Computed values

* Al₂CoMn₂B₂ (Cmmm): r2SCAN elastic tensor component C44 146 GPa, elastic tensor component C55 172 GPa, elastic tensor component C66 163 GPa
* Sn₃U (Pm3̄m): PBEsol (remark: not the ground state; doubtful) net spin moment 0.31 μ_B/atom
* NbBa₂N₃ (C2/c), pH: 7: a Pourbaix diagram (r2SCAN, with tabulated energies of ions and oxides) energy above the Pourbaix hull at pH = 7 and E = 1.23 V 3.53 eV/atom, mole fraction of constituent elements other than O and H leached or evolved as gas at 1.23 V, pH 7 83 %
* I4/mcm Ni2B(110) on P42/mnm GeO2(100): r2SCAN+rVV10 shortest distance across the interface 1.92 Å, interface dipole -1.59 eV